Computed values

At the PBEsol level, delafossite copper(I) gallium oxide (CuGaO2) (R-3m) (under an applied pressure of 5 GPa) shows a lowest zone-center optical phonon frequency (negative if imaginary) of 126.5 cm^-1, an average linear thermal expansion coefficient at 300 K of 5.894 ppm/°C, a CTE perpendicular to c at 300 K of 8.289 ppm/°C, an α_c at 300 K of 1.105 ppm/°C, an average Grüneisen parameter at 300 K of 1.057 and an isobaric heat capacity C_p at T = 300 K of 76.80 J/(mol K). At the PBEsol, quasi-harmonic to first order, at constant pressure, with the electrons' part, if any level, Al3RhO6 (R3) shows a PBEsol specific heat at constant pressure at 300 K of 170 J/(mol K). At the PET-OMat, harmonic, on a structure that the potential relaxed and DFT didn't level, H4LiV (P4/mmm) (element: H) shows a MLIP ratio of the top to the bottom of the first phonon gap (1 if gapless) of 1.25, a ZPE (MLIP) of 149.2 meV per atom, a MLIP vibrational entropy S_vib at 298 K of 55.2 J/(mol K), a H phonon band center (MLIP) of 1074 cm^-1, a mean force constant of H from a machine-learned potential of 72 N/m and an rms displacement of H along one axis at 0 K from a machine-learned potential of 0.1314 Å. At the PBEsol, quasi-harmonic to first order, at constant pressure, with the electrons' part, if any level, AlMoSi (Fdd2) shows a PBEsol specific heat at constant pressure at 300 K of 66.6 J/(mol K). According to a learned potential, harmonic, at constant volume, on a structure that the potential relaxed and DFT didn't, LiCa2IO6 (R-3) has a lattice specific heat C_v at 298 K (harmonic phonons, ML potential) of 187 J/(mol K). According to a learned potential, quasi-harmonic to first order, at constant pressure, on a structure that the potential relaxed and DFT didn't, MgRhSn (F-43m) has a constant-pressure heat capacity at 300 K from a machine-learning potential of 71.7 J/(mol K). At the PET-OMAD-S (machine-learned potential) level, w-boron nitride (BN) (P6_3mc) shows a lowest zone-center optical phonon frequency (negative if imaginary) of 446.4 cm^-1, an average linear thermal expansion coefficient at 300 K of 1.853 ppm/°C, a CTE perpendicular to c at 300 K of 1.589 ppm/°C, an α_c at 300 K of 2.379 ppm/°C, an average Grüneisen parameter at 300 K of 0.843 and an isobaric heat capacity C_p at T = 300 K of 17.064 J/(mol K). When it is measured, the linear thermal expansion coefficient is 2.7 10⁻⁶/K (wurtzite, 296 K), the linear thermal expansion coefficient is 2.3 10⁻⁶/K (wurtzite, in the basal plane, 300 K), the linear thermal expansion coefficient is 2.7 10⁻⁶/K (wurtzite, along c, 300 K) and the heat capacity is 16.63 J/(mol K) (wurtzite, 298 K). At the PBEsol, harmonic level, NaRh2As2 (I4/mmm) (element: Na) shows a PBEsol first phonon gap edge ratio (upper/lower, 1 if gapless) of 1.17, a harmonic ZPVE at the GGA-PBEsol level of 30.1 meV per atom, a vibrational entropy at 298 K (PBEsol) of 177.0 J/(mol K), an average Na vibrational frequency (PBEsol) of 121 cm^-1 and a PBEsol average force constant of sodium of 21 N/m. At the PBEsol, harmonic level, H2NaPd (P4/mmm) shows a PBEsol first phonon gap edge ratio (upper/lower, 1 if gapless) of 2.23, a harmonic ZPVE at the GGA-PBEsol level of 100.8 meV per atom and a vibrational entropy at 298 K (PBEsol) of 77.6 J/(mol K). At the PET-OMat, quasi-harmonic to first order, at constant pressure (on a structure that the potential relaxed and DFT didn't) level, C2MoTh2 (I4/mmm) shows a constant-pressure heat capacity at 300 K from a machine-learning potential of 110.5 J/(mol K). At the PBEsol level, ordered NaMg0.5Zn0.5As (P-4m2) shows an average linear thermal expansion coefficient at 300 K of 22.35 ppm/°C, an average Grüneisen parameter at 300 K of 1.406, an isobaric heat capacity C_p at T = 300 K of 72.99 J/(mol K) and an entropy (298.15 K) of 106.02 J/(mol K). According to PBEsol, harmonic, at constant volume, AuGeSc (P-6m2) (element: Au) has a vibrational heat capacity at 298 K from PBEsol harmonic phonon calculations of 71.1 J/(mol K). According to PBE, α-dilithium oxide (Li2O) has an average linear thermal expansion coefficient at 300 K of 20.30 ppm/°C, an average Grüneisen parameter at 300 K of 1.391, an isobaric heat capacity C_p at T = 300 K of 54.45 J/(mol K) and an entropy (298.15 K) of 37.53 J/(mol K). As measured, it has a linear thermal expansion coefficient of 33.6 10⁻⁶/K (298 to 1273 K), a heat capacity of 54.09 J/(mol K) (298.15 K, evaluated compilation) and a standard entropy of 9.1 cal/(mol K) (298 K). According to a learned potential, quasi-harmonic to first order, at constant pressure, on a structure that the potential relaxed and DFT didn't, AuPdTa (Pnma) has a constant-pressure heat capacity at 300 K from a machine-learning potential of 73.5 J/(mol K). At the PBEsol, harmonic, at constant volume level, Lu2O5RbSc (P-6m2) shows a vibrational heat capacity at 298 K from PBEsol harmonic phonon calculations of 185.4 J/(mol K). At the r²SCAN+U, harmonic, at constant volume level, O6UV2 (P-31m) shows a phonon heat capacity at 298 K in the harmonic approximation (r2SCAN+U) of 179.1 J/(mol K). At the PBEsol level, ordered AgBr0.25Cl0.75 (Pm-3m) shows an average linear thermal expansion coefficient at 300 K of 28.60 ppm/°C, an average Grüneisen parameter at 300 K of 2.464, an isobaric heat capacity C_p at T = 300 K of 51.96 J/(mol K) and an entropy (298.15 K) of 97.98 J/(mol K). At the PET-OMAD-S (machine-learned potential) level, Pd2Ta (Immm) shows a lowest zone-center optical phonon frequency (negative if imaginary) of 116.0 cm^-1, an average linear thermal expansion coefficient at 300 K of 9.395 ppm/°C, an average Grüneisen parameter at 300 K of 2.320, an isobaric heat capacity C_p at T = 300 K of 73.17 J/(mol K) and an entropy (298.15 K) of 108.21 J/(mol K). According to self-consistent phonons (a learned potential corrected by r²SCAN+rVV10, on DFT's structure as the potential relaxed it when warm), F4NaPr (P3) (temperature: 300) has a F_vib(300 K, SCPH, r2SCAN-corrected MLIP) of 9.0 meV per atom, a SCPH phonon entropy S_ph(300 K) from an ML potential with an r²SCAN correction of 150.0 J/(mol K), an onset temperature of phonon stability (SCPH, ML potential corrected to r²SCAN) of 0.0 K and a σ^A (300 K, SCPH, r2SCAN-corrected MLIP, no zero-point motion) of 0.25. According to PBEsol, quasi-harmonic to first order, at constant pressure, Ho3In (Pm-3m) has a PBEsol specific heat at constant pressure at 300 K of 103.2 J/(mol K). At the PBEsol, harmonic level, LiAgTe (F-43m) (element: Ag) shows a PBEsol first phonon gap edge ratio (upper/lower, 1 if gapless) of 1.23, a harmonic ZPVE at the GGA-PBEsol level of 25.9 meV per atom, a vibrational entropy at 298 K (PBEsol) of 124.8 J/(mol K), a vibrational heat capacity at 298 K from PBEsol harmonic phonon calculations of 71.1 J/(mol K), an average Ag vibrational frequency (PBEsol) of 72 cm^-1 and a DFT-PBEsol per-axis ⟨u²⟩^(1/2) of Ag at T = 298 K of 0.169 Å. At the PBEsol, harmonic level, Rb2SiF6 (Fm-3m) shows an ω_max (PBEsol phonons) of 771 cm^-1, a most negative phonon frequency (PBEsol, 0 if no imaginary modes) of 0 cm^-1, a lowest Γ-point optical phonon frequency (PBEsol, negative if imaginary) of 67 cm^-1, a vibrational heat capacity at 298 K from PBEsol harmonic phonon calculations of 181.8 J/(mol K) and an octahedral rotation mode frequency from PBEsol (negative values denote imaginary modes) of 67 cm^-1. At the PET-MAD, harmonic, on a structure that the potential relaxed and DFT didn't level, BaCl6Hf (P6_3/m) shows a MLIP ratio of the top to the bottom of the first phonon gap (1 if gapless) of 1.44, a ZPE (MLIP) of 27.1 meV per atom and a MLIP vibrational entropy S_vib at 298 K of 327.2 J/(mol K). At the LDA level, cubic stannous telluride (SnTe) shows an average linear thermal expansion coefficient at 300 K of 17.50 ppm/°C, an average Grüneisen parameter at 300 K of 1.980, an isobaric heat capacity C_p at T = 300 K of 50.70 J/(mol K) and an entropy (298.15 K) of 98.60 J/(mol K). As measured, SnTe (Fm-3m) has a linear thermal expansion coefficient of 21.3 10⁻⁶/K (298 K), a heat capacity of 51.5 J/(mol K) (298.15 K) and a standard entropy of 98.7 J/(mol K) (298 K). According to PBEsol, Ag2GaSc (Fm-3m) has a lowest zone-center optical phonon frequency (negative if imaginary) of 102.8 cm^-1, an average linear thermal expansion coefficient at 300 K of 18.48 ppm/°C, an average Grüneisen parameter at 300 K of 2.486, an isobaric heat capacity C_p at T = 300 K of 101.08 J/(mol K) and an entropy (298.15 K) of 167.96 J/(mol K). According to PET-OMAD-S (machine-learned potential), hcp Ag (P63/mmc) has an entropy (298.15 K) of 41.67 J/(mol K). In the lab, Ag (native silver, Fm-3m) shows a standard entropy of 42.55 J/(mol K) (298 K). At the PET-OMat, quasi-harmonic to first order, at constant pressure (on a structure that the potential relaxed and DFT didn't) level, Ag2NiYb2Zn4 (Cm) shows a constant-pressure heat capacity at 300 K from a machine-learning potential of 225.0 J/(mol K). According to PBEsol, AgAu3Mg4Sb4 (P-43m) has an average linear thermal expansion coefficient at 300 K of 14.56 ppm/°C, an average Grüneisen parameter at 300 K of 1.862, an isobaric heat capacity C_p at T = 300 K of 295.9 J/(mol K) and an entropy (298.15 K) of 474.5 J/(mol K). According to PBEsol, ordered W0.5Mo0.5 (P4/nmm) has an entropy (298.15 K) of 30.76 J/(mol K). According to PBEsol, C2NbTi (P4/mmm) has a lowest zone-center optical phonon frequency (negative if imaginary) of 264.2 cm^-1, an average linear thermal expansion coefficient at 300 K of 5.474 ppm/°C, a CTE perpendicular to c at 300 K of 5.475 ppm/°C, an α_c at 300 K of 5.472 ppm/°C, an average Grüneisen parameter at 300 K of 1.715 and an isobaric heat capacity C_p at T = 300 K of 72.24 J/(mol K). According to PBEsol, quasi-harmonic to first order, at constant pressure, with the electrons' part, if any, ZnNi4O5 (I4/m) has a PBEsol specific heat at constant pressure at 300 K of 217 J/(mol K). According to PET-MAD, anharmonic (SCPH), at 300 K (on a structure that the potential relaxed and DFT didn't), AgI (Fm-3m) (temperature: 300) has a volume at 300 K from SCPH with a machine-learned potential of 29.99 Å³/atom and a SCPH vibrational entropy S_vib at 300 K (MLIP) of 116.2 J/(mol K). Measurements on AgI (P6mm) find a volume of 34.45 Å³/atom (diffraction). Measurements on AgI (iodargyrite, P63mc) find a standard entropy of 115.5 J/(mol K) (298 K).